Simulation summary

According to DFT (r2SCAN), tetragonal Y2MgGe2 [#127] has a resistivity at 300 K with current parallel to a of 41 uOhm cm and a resistivity ρ_c at T = 300 K of 24 uOhm cm.
At the r²SCAN+U level, tetragonal Cs2KNiF6 [#139] shows a V_zz at the Cs nucleus of -1.71 ×10²¹ V/m², a Cs quadrupolar asymmetry parameter η_Q of 0.00, a magnitude of C_Q(Cs) of 0.142 MHz, a highest-frequency Cs NQR line of 0.030 MHz, a V_zz at the K nucleus of 1.17 ×10²¹ V/m² and a K quadrupolar asymmetry parameter η_Q of 0.00.
At the DFT (r2SCAN) level, CaPd5P [P4/mmm] shows a V_zz at the Ca nucleus of -0.69 ×10²¹ V/m², a Ca quadrupolar asymmetry parameter η_Q of 0.00, a magnitude of C_Q(Ca) of 0.682 MHz, a highest-frequency Ca NQR line of 0.146 MHz, a V_zz at the P nucleus of 0.45 ×10²¹ V/m² and a P quadrupolar asymmetry parameter η_Q of 0.00.
According to r²SCAN+rVV10 with HSE06 band edges, Pt(110) on top of B6As(01-12) (remark: this method failed a lab check: a barrier's change between two metals on one substrate) has an n-type barrier height of 1.91 eV and a p-type barrier height of 1.48 eV.
At the r²SCAN+rVV10 with HSE06 band edges level, antisite Te on the As sublattice (Te_As) in tetragonal CuGa3As2Te2 [#115] (under the most favorable growth conditions for the defect) shows a defect formation energy with E_F halfway between the VBM and CBM of 0.67 eV.
According to vdW-DF2, orthorhombic RbCuZrS3 [#63] has a V/N of 24.4 Å³ per atom.
According to DFT (r2SCAN), cubic Ba12CaAg6 [#204] has an E_hull of 15 meV/atom, a cohesive energy of 2.46 eV atom⁻¹ and a D_calc of 4.33 g/cm^3.
According to DFT (r2SCAN), orthorhombic ZrNiP2 [#62] has a DOS at E_F of 0.42 per eV per atom.
At the r²SCAN+D3 level, monoclinic Na3AlF6 [#14] shows a formation energy of -3.43 eV atom⁻¹. As measured, it has a formation enthalpy of -3305.4 kJ/mol (298 K).
According to DFT (r2SCAN), tetragonal VCoRu2 [#123] has a Néel temperature of 167 K, a magnetic transition temperature from mean-field theory (MFT) of 246 K, an energy width of the spin-wave spectrum of 275 meV and a maximum magnon velocity of 42 km/s.
According to strained cells' stresses (r²SCAN+rVV10), rhombohedral In2Te2S [#160] (temperature: 600, bands: hse06, carriers: holes, doping: 19) has a longitudinal (P-wave) modulus fed into AMSET of 43 GPa.
At the DFT (r2SCAN) level, monoclinic BaYF5 [#15] shows a Ba RMS displacement per axis at 298 K of 0.091 angstrom, an Y RMS displacement per axis at 298 K of 0.076 angstrom and a F RMS displacement per axis at 298 K of 0.110 angstrom.
At the hybrid DFT (HSE06) level, N at the S position (N_S) in monoclinic BiGaIr2S6 [#11] (on the 2e position, fractional coordinates 0.05, 0.25, 0.8) shows an acceptor level (0/-1) above E_v of 0.16 eV and an acceptor level (0/-1) below E_c of 1.48 eV.
At the DD-RSH-CAM level, monoclinic Hf2Zr2S3Se5 [#6] shows a theoretical largest energy gap near the Fermi level of 1.219 eV and a theoretical occupied-unoccupied gap of 1.219 eV.
At the r²SCAN+U and HSE06 level, triclinic Ca3Mg2Fe(CO3)6 [#2] shows a frequency of the highest polar LO mode of 1587 cm-1.
At the PBEsol+D3 level, monoclinic CH2ClF [#4] (P = 4 GPa) shows a V/N of 9.9 Å³ per atom. Measurements on CH2ClF (P21) at ambient pressure find a volume of 13.39 Å³/atom (30 K, diffraction).
At the r²SCAN+rVV10 level, triclinic LaCu3O2(CO3) [#2] shows a V/N of 12.8 Å³ per atom.
According to MS0, a sheet of In2SiS3 [P-1] (2 layers) has a valence band maximum below the vacuum level of 4.96 eV.
At the DFT (r2SCAN) level, tetragonal DyTiSi [#129] shows a Dy 5d orbital occupancy per atom of 2.2, a barycentre of the filled part of the Dy 5d band referenced to the Fermi energy of -1.79 eV, a Ti 3d orbital occupancy per atom of 2.9, a barycentre of the filled part of the Ti 3d band referenced to the Fermi energy of -1.34 eV, a Si 3p orbital occupancy per atom of 3.2 and a barycentre of the filled part of the Si 3p band referenced to the Fermi energy of -2.31 eV.
According to GIPAW in r²SCAN-L, on the structure from r²SCAN, monoclinic YBiO4 [#13] (element: O) has an average ¹⁷O chemical shift of 474 ppm and a maximum span of the ¹⁷O chemical shielding tensor of 408 ppm.
At the r²SCAN+U level, tetragonal Ba3Ti2O6 [#139] shows a bare conduction-electron plasma energy E_p of 1.88 eV, a minimum principal-axis bare plasma energy ħω_p,min of 0.06 eV, a ħω of the lowest plasmon of 1.30 eV, a width of the transparent window on the high-energy side of the plasmon of 0.00 eV, an absorptance averaged over the solar spectrum in the opaque limit of 79 % and a T_lum (film thickness 10 nm) of 80 %.
At the r²SCAN+rVV10 level, monoclinic Cs2AmO2Cl4 [#12] shows an E_hull of 1 meV/atom, a cohesive energy of 3.85 eV atom⁻¹, a D_calc of 4.45 g/cm^3 and a ΔE_f with SOC of -2.227 eV atom⁻¹.
According to hybrid DFT (HSE06), orthorhombic YMgZrN3 [#63] has a theoretical min. direct gap of 1.75 eV and a theoretical E_g^SOC of 1.75 eV.
At the DFT (r2SCAN) level, tetragonal AgAlTe2 [#115] shows a bulk modulus B of 48 GPa.
According to DFT (r2SCAN), a neutral Nb-site vacancy (V_Nb) in tetragonal Nb5Ga3 [#140] (Nb-rich growth, Wyckoff site 4b at x = 0, y = 0.5, z = 0.25) has a formation energy of 2.55 eV.
At the hybrid DFT (HSE06) level, P at the O position (P_O) in amorphous Si33.33O66.67 (average over sites) (remark: this method failed its lab check; a learned potential made the glass; HSE06 spreads holes too much in silica) shows a donor level (+1/0) above E_v of 2.63 eV, a donor level (+1/0) below E_c of 4.86 eV, an acceptor level (0/-1) above E_v of 4.89 eV and an acceptor level (0/-1) below E_c of 2.61 eV.
According to r²SCAN+U, monoclinic Na2ZnMn2O6 [#12] has a Zn 3d orbital occupancy per atom of 9.9, a normalized first moment of the occupied Zn 3d projected density of states about the VBM of -4.28 eV, a Mn 3d orbital occupancy per atom of 4.8, a normalized first moment of the occupied Mn 3d projected density of states about the VBM of -3.91 eV, an O 2p orbital occupancy per atom of 5.1 and a normalized first moment of the occupied O 2p projected density of states about the VBM of -2.76 eV.
According to r²SCAN+U+rVV10, monoclinic CsAgCrCl6 [#5] has an E_hull of 91 meV/atom and a D_calc of 3.05 g/cm^3.
According to r²SCAN+rVV10, Ba2Au2AsP [P-6m2] has a minimum Au–As interatomic distance of 2.59 angstrom, a minimum Au–P interatomic distance of 2.59 angstrom and a minimum Ba–Au interatomic distance of 3.41 angstrom.
According to DFT (PBEsol), rhombohedral Sn5S2Se2Te [#160] (remark: doubtful: differences from other cells or methods may come from unequal k-meshes, smearings or other settings; without LO-TO splitting) has an ω_max(Γ) of 213 cm-1.
According to r²SCAN shifted to the HSE06 gap, RbLi6SbO6 [R-3m] has an energy at which direct absorption first reaches 1 per micrometre of 5.70 eV, a theoretical absorption threshold measured from the band-gap energy of 0.49 eV, an energy at which direct absorption first reaches 10 per micrometre of 6.33 eV, an α_dir(589 nm) of 0.00 per μm and a theoretical maximum power conversion efficiency of a 0.5 μm thick solar cell from direct absorption of 0.0 %.
At the r²SCAN+rVV10 with HSE06 band edges level, a MoTeS/HfNI van der Waals heterostructure (remark: this method failed a lab check: barrier for holes) shows a ΔE_v (HfNI relative to MoTeS) of 0.981 eV.